First-principles data

compound & symmetry & system & functional & volume [Å³ per atom] & experimental value \\
\hline
NbP2 & C2/m & -1% biaxial strain in the (001) plane & HSEsol & 15 & - \\
RbNaCdTe2 & Cm & - & PBEsol & 35 & - \\
Cu2(PO4)F & C2/c & - & r²SCAN+U & 11 & volume 10.70 Å³/atom (diffraction) \\
Y2Zn17 & R-3m & under biaxial strain of +1.2% in the (0001) plane & LDA & 14 & unstrained Y2Zn17 (R-3m): volume 16.07 Å³/atom (diffraction) \\
wurtzite ZnO & P63mc & +0.8% biaxial strain in the (11-20) plane & r2SCAN & 12 & unstrained ZnO (P63mc): volume 11.90 Å³/atom (293 K, diffraction) \\
Cu4AuPO4 & I4/m & - & r²SCAN+rVV10 & 14 & - \\
UFe6Ge6 & P6/mmm & - & PBEsol & 13 & - \\
FeRh15O24 & R3 & - & r²SCAN+U & 11 & - \\
MgMnNi4 & F-43m & - & r2SCAN & 12 & - \\
Pt8B3C & P4/mmm & - & PBEsol & 13 & - \\
BiCr2TiO8 & Cmmm & - & r²SCAN+U & 11 & - \\
Ca4ZnCu5Al2 & Amm2 & - & PBEsol & 18 & - \\
C6H18SSi2 & C2/c & P = 8 GPa & HSE06+D3 & 7 & C6H18SSi2 (C2/c) at ambient pressure: volume 10.43 Å³/atom (100 K, diffraction) \\
PtInSe3 & P-3m1 & - & rev-vdW-DF2 & 24 & - \\
ordered GeAs0.5P0.5 & Aem2 & 2/2 superlattice & r2SCAN & 19 & - \\
BaSr6Ir & C2/c & - & r2SCAN & 51 & - \\